ordered Mg$_{0.25}$Cd$_{0.75}$Te in P-43m, H interstitial ($\mathrm{H_{i}}$) by r²SCAN+rVV10 with HSE06 band edges => zero phonon line (electron capture at charge 0) 1.27 eV, relaxation energy (electron capture at charge 0) 0.99 eV, mean phonon energy (electron capture at charge 0) 42 meV, classical barrier to nonradiative capture (electron capture at charge 0) 0.02 eV
LaRu$_{2}$IrB$_{2}$ in Cmmm by r2SCAN meta-GGA => mean Bader basin volume (La) 18.1 Å³, mean Bader basin volume (Ir) 17.5 Å³, mean Bader basin volume (Ru) 15.4 Å³, mean Bader basin volume (B) 7.7 Å³
Sb$_{3}$TeS$_{6}$ in P2$_{1}$/m by r²SCAN+rVV10 => field gradient Vzz (Te) -62.9 ×10²¹ V/m², field gradient's asymmetry (Te) 0.14
chalcopyrite copper indium ditelluride by HSEsol => isotropic shear modulus 22.8 GPa, isotropic Young's modulus 59.7 GPa, isotropic Poisson's ratio 0.310, elastic constant C11 71.4 GPa, elastic constant C12 43.0 GPa, elastic constant C13 42.7 GPa [experiment: Young's modulus 64 GPa (chalcopyrite, ultrasound), Poisson's ratio 0.313]
TiCuNi$_{3}$Al in Amm2 by MACE-MPA-0 (machine-learned potential) => formation energy -0.41 eV per atom
titanium(IV) oxide-II, +3.6% shear strain between [001] and [100] by CHGNet 0.3.0 (machine-learned potential) => energy relative to the unstrained cell 3.861 meV/atom, shear stress 3.199 GPa
germanium disulphide in P4$_{2}$/nmc by r²SCAN+rVV10 => bulk over shear modulus 1.79, longitudinal sound speed 4.21 km/s, transverse sound speed 2.38 km/s, mean sound speed 2.65 km/s, Debye temperature 280 K, minimum lattice thermal conductivity 0.63 W/(m K) [experiment: GeS2 (amorphous): Debye temperature 170 K (low-temperature limit)]
RuS in P4/nmm, 99Ru Mössbauer spectrum by r²SCAN+rVV10 => isomer shift against Ru metal (Ru) -0.50 mm/s, quadrupole coupling (Ru) 0.23 mm/s, field gradient Vzz (Ru) 3.03 ×10²¹ V/m², field gradient's asymmetry (Ru) 0.00
BaAg$_{6}$Au$_{6}$ in Immm by r2SCAN meta-GGA => absorption of a small sphere in water (400 to 700 nm) 34 μm²/μm³, absorption of a small sphere in water (700 to 1350 nm) 3.5 μm²/μm³
PuPd$_{5}$Al$_{2}$ in I4/mmm by r2SCAN meta-GGA => electrons per atom (filled shells, Pu 6d) 2.4, band centre from the Fermi level (filled shells, Pu 6d) -3.11 eV, electrons per atom (filled shells, Pu 5f) 5.3, band centre from the Fermi level (filled shells, Pu 5f) -1.15 eV, electrons per atom (filled shells, Pd 4d) 9.3, band centre from the Fermi level (filled shells, Pd 4d) -3.51 eV
amorphous Si55Sr38Al7 oxynitride with 48% N by r²SCAN+rVV10 (remark: a learned potential made the glass) => density 3.572 g/cm³, Young's modulus 91.110 GPa, mean coordination of the cations 4.936, mean bond length 2.172 Å, formation energy -2.223 eV/atom
Fe$_{3}$Pd$_{12}$Al in P4/mmm by r2SCAN meta-GGA => magnetisation 0.68 T, spin polarisation at Fermi level -47 %